Simulation summary

Within HSE06, GeSi3 (space group P-6m2) (-2% biaxial strain in the (0001) plane) is found to have a computed bandgap of 0.94 eV.

KPaAs2 (space group R-3m) was studied in HSE06, where its computed bandgap equals 1.93 eV.

Within LDA, Al2Ga2AsSb3 (space group Cm) (on the lattice of Ga2Al2PSb3) is found to have a computed bandgap of 0.58 eV.

Within HSE06, Ta3CrW2C3 (space group P3m1) (on the lattice of Ta3NbW2C3) is found to have a computed bandgap of 0.00 eV.

Within HSE06, HfGeBr4Cl2 (space group Cm) is found to have a computed bandgap of 4.22 eV.

Within HSE06, molybdenum nickel phosphide (MoNiP2) (space group Pnma) is found to have a computed bandgap of 0.00 eV.

Bi2In2S5O (space group P1) was studied in r2SCAN+D3(BJ), where its computed bandgap equals 1.53 eV.

lead magnesium bromide (PbMg3Br8) (space group R-3m) was studied in HSE06, where its computed bandgap equals 4.23 eV.

Within HSE06, Na2LiPS4 (space group I-42m) is found to have a computed bandgap of 3.41 eV.

Co2Zr2Ge2C (space group C2/m) was studied in r2SCAN, where its computed bandgap equals 0.00 eV.

Within r2SCAN, ilmenite-type LiAsO3 (space group R-3) is found to have a computed bandgap of 4.60 eV.

Within HSE06, potassium terbium tin chloride (KTbSnCl6) (space group P-31c) (remark: 4f levels left out) is found to have a computed bandgap of 4.85 eV.

SiSSe (space group Ima2) (+2% biaxial strain in the (010) plane) was studied in HSE06+D3, where its computed bandgap equals 3.52 eV.

The (100) surface of YPd5Al2 (space group I4/mmm) (10.2 Å film) was studied in WC, where its computed bandgap equals 0.00 eV.

Within HISS, a (10-10) slab of lanthanum gallium antimonide (La6GaSb2) (space group P-62m) (7.4 Å film) is found to have a computed bandgap of 0.00 eV.

IrTe2 (space group P-3m1) was studied in optB88-vdW, where its computed bandgap equals 0.00 eV. In the lab, IrTe2 (C2/m) shows a band gap of 0 eV (a metal, no gap).

Li4FeN2 (lithium nitridoferrate(II)) (space group Immm) was studied in HISS (remark: doubtful: this method may have relaxed the cell to another structure than the given one), where its computed bandgap equals 0.00 eV.

Within HSE06, Cd2Ba2As2O (space group P63/mmc) is found to have a computed bandgap of 1.01 eV.

cesium lithium lead oxide (Cs2Li14Pb3O14) (space group Immm) was studied in HSE06, where its computed bandgap equals 3.39 eV.

Within r2SCAN, Pd2AuGe4 (space group R-3m) is found to have a computed bandgap of 0.00 eV.

scandium indium aluminum arsenide (Sc2InAl3As6) (space group Pm) was studied in LDA, where its computed bandgap equals 0.00 eV.

Ti2GaN (space group P63/mmc) (+0.8% uniaxial strain along [1-100]) was studied in HISS+SOC, where its computed bandgap equals 0.00 eV.

C7H9FO3 (space group P212121) was studied in r2SCAN+rVV10, where its computed bandgap equals 3.48 eV.

Within DD-RSH-CAM, hafnium titanium sulfide (Hf2TiS6) (space group P-3m1) (+2% biaxial strain in the (0001) plane) is found to have a computed bandgap of 1.65 eV.

C14H26NiO6 (space group P-1) was studied in HSE06, where its computed bandgap equals 4.11 eV.

Within HSE06, KBrF5 (space group C2/c) is found to have a computed bandgap of 0.00 eV.

Within r2SCAN, Sc4ZrN4 (space group R-3m) is found to have a computed bandgap of 0.00 eV.

Within HSE06, AgMgNiCl6 (space group C2/c) is found to have a computed bandgap of 0.56 eV.

Within r2SCAN, intermetallic Ta11Nb5 (space group Pm) is found to have a computed bandgap of 0.00 eV.

Rh2OS2 (space group R-3m) was studied in r2SCAN+rVV10, where its computed bandgap equals 0.19 eV.

yttrium tin sulfide (Y2SnS) (space group R3m) was studied in HSE06, where its computed bandgap equals 0.00 eV.

Within LDA, spinel silicon nitride (+3% biaxial strain in the (111) plane, other dimensions held) is found to have a computed bandgap of 2.61 eV. Experimentally, unstrained Si3N4 (Fd-3m) has a band gap of 4.85 eV (powder, soft X-ray emission and absorption).